{"formula": "LuTiSiH", "sg": "P4/nmm", "xc": "r2SCAN", "density [g/cm³]": 7.07, "energy above competing phases [meV/atom]": 60, "cohesive energy [eV/atom]": 4.74, "states at Fermi level [per eV per atom]": 0.29}
{"formula": "CaHf4C3Bi2", "sg": "P-3m1", "xc": "r2SCAN+rVV10", "density [g/cm³]": 11.34, "cohesive energy [eV/atom]": 6.52, "states at Fermi level [per eV per atom]": 0.326}
{"formula": "rock-salt ScP", "sg": "Fm-3m", "xc": "PBEsol", "phonon-limited resistivity at 300 K [μΩ cm]": 12.1}
{"formula": "spinel MgRh₂O₄", "xc": "r2SCAN", "bulk modulus [GPa]": 188, "shear modulus [GPa]": 58, "Young's modulus [GPa]": 157}
{"formula": "Rh₄GeP", "sg": "P4/mmm", "xc": "r2SCAN", "share of sunlight that a flat surface absorbs [%]": 36, "plasmonic quality −ε1/ε2 at 800 nm": 1.02, "reflectance at 800 nm [%]": 70, "transmittance of daylight through a film 10 nm thick [%]": 30, "contrast of the reflectance between polarisations at 800 nm [points]": 2}
{"formula": "kiddcreekite Cu₆SnWS₈", "xc": "r2SCAN", "volume [Å³/atom]": 19.7}
{"formula": "double perovskite barium magnesium tungstate", "case": "temperature: 300", "xc": "r2SCAN+U", "share of the heat-carrying phonons' scattering that is by four-phonon collisions at 300 K by the Boltzmann equation in r2SCAN+U [%]": 6, "free path beyond which half of the heat is carried at 300 K by the Boltzmann equation in r2SCAN+U [nm]": 37.7}
{"formula": "vanadium pentoxide (V₂O₅)", "sg": "C2/m", "xc": "r2SCAN+rVV10", "density [g/cm³]": 3.50, "cohesive energy [eV/atom]": 5.94, "expt.": "V2O5 (Pmmn): density = 3.335 g/cm³, cohesive energy = 5.6292 eV per atom (0 K)"}
{"formula": "Ta₂WTe₆", "sg": "P3m1", "xc": "rev-vdW-DF2", "volume [Å³/atom]": 26.2}
{"formula": "ScInAlN3", "sg": "P3m1", "xc": "r2SCAN+rVV10", "computed smallest direct gap [eV]": 2.665}
{"formula": "CaCN2", "sg": "R-3m", "xc": "r2SCAN+U, scaled to measurement", "energy of Mn²⁺'s emission from r2SCAN+U [eV]": 1.91}
{"formula": "ZnGa₂SiN₄", "sg": "I4̄2m", "xc": "a calculation of effective masses (r2SCAN on HSE06's structure, without spin-orbit coupling)", "hole mass in the lightest direction [mₑ]": 1.46, "hole mass in the heaviest direction [mₑ]": 1.88, "holes' distance to the next band at their edge [eV]": 0.99, "electrons' least distance to the next band, among the states near their edge [eV]": 0.85, "holes' least distance to the next band, among the states near their edge [eV]": 0.10}
{"formula": "CaSi2", "sg": "I41/amd", "xc": "PBE", "formation energy [eV/atom]": -0.37, "expt.": "CaSi2 (C12, R-3m): formation enthalpy = -151 kJ/mol (298 K)"}
{"formula": "Ce₂RuAl₃", "sg": "P6₃/mmc", "xc": "r2SCAN", "volume [Å³/atom]": 19.9}
{"formula": "PbLuAgF6", "sg": "P-3", "xc": "PBE0", "net magnetic moment [μB/atom]": 0.00}
{"formula": "LuCd3", "sg": "Cmcm", "xc": "r2SCAN", "formation energy [eV/atom]": -0.25}
{"formula": "gudmundite (FeSbS)", "xc": "HSE06", "computed band gap [eV]": 1.31}
{"formula": "Ir₂TeI₄", "sg": "P1̄", "xc": "r2SCAN+D4", "formation energy [eV/atom]": -0.20}
{"formula": "Cs₂CoCrS₄", "sg": "C2", "xc": "r2SCAN+rVV10", "computed least direct gap [eV]": 0.46}
{"formula": "cadmium germanium phosphide (CdGeP₂)", "sg": "Pna2₁", "case": "start: r²SCAN", "xc": "GW (G₀W₀@r2SCAN)", "computed band gap [eV]": 1.86, "expt.": "CdGeP2 (I-42d): band gap = 1.8 eV (0 K)"}
{"formula": "NHCl₄", "sg": "P1̄", "xc": "HSE06+D3", "formation energy [eV/atom]": 0.02}
{"formula": "HfNbTiN₃", "sg": "I4mm", "case": "keeping the HfZrTiN₃ lattice", "xc": "r2SCAN", "resistivity times mean free path, ρλ (along c) [10⁻¹⁶ Ω m²]": 82.21}
{"formula": "CuTe₂I", "sg": "C222₁", "xc": "r2SCAN+D3", "density [g/cm³]": 5.62, "energy above competing phases [meV/atom]": 31}
{"formula": "tristrontium silicate (Sr₃SiO₅)", "sg": "I4/mcm", "xc": "DD-r2SCANH with spin-orbit coupling", "excess of the least direct gap over the band gap by DD-r2SCANH [eV]": 0.02}
{"formula": "Ag2GeF6", "sg": "P-31m", "xc": "r2SCAN+D4", "density [g/cm³]": 5.38, "energy above competing phases [meV/atom]": -32}
{"formula": "NaCo₂P₂", "sg": "I4/mmm", "xc": "r2SCAN", "net magnetic moment [μB/atom]": 0.00}
{"formula": "Na3SBr", "sg": "Pm-3m", "xc": "r2SCAN", "density [g/cm³]": 2.12, "energy above competing phases [meV/atom]": 134, "cohesive energy [eV/atom]": 2.86}
{"formula": "CdFeF₄", "sg": "I4₁/a", "case": "start: HSE06", "xc": "spin-polarised G₀W₀@HSE06 (with PBE+U's spin-orbit coupling added)", "band gap by G0W0 from HSE06 with spin-orbit coupling [eV]": 4.02, "splitting of the conduction edge between the spins by G0W0 from HSE06 with spin-orbit coupling [eV]": 0.00, "margin from the conduction edge up to the lowest empty d level by G0W0 from HSE06 with spin-orbit coupling [eV]": 2.66}
{"formula": "sodium magnesium phosphate (NaMgPO₄)", "sg": "P2₁", "xc": "r2SCAN+rVV10", "formation energy [eV/atom]": -2.69}
{"formula": "HZO (HfZrO₄)", "sg": "P4̄m2", "case": "-1.6% (110) biaxial strain", "xc": "PBEsol", "lowest optical phonon at the zone centre (negative if imaginary) [cm⁻¹]": 116.0, "mean electronic relative permittivity": 5.406}
{"formula": "cobalt disulfide (CoS₂)", "sg": "Pa3̄", "xc": "r2SCAN", "largest atomic moment [μB]": 1.05, "magnetisation [T]": 0.28, "size of the spin polarisation at Fermi level [%]": 100, "lead of parallel spins over the best other order [meV per magnetic atom]": 68, "expt.": "ordered moment = 0.9 μB (pyrite, for Co, 2 K), saturation moment per atom = 0.27 μB (pyrite, given as unpaired electrons per Co, saturation magnetization)"}
{"formula": "Be₆Al₂O₉", "sg": "Cm", "xc": "r2SCAN+U", "density [g/cm³]": 3.03}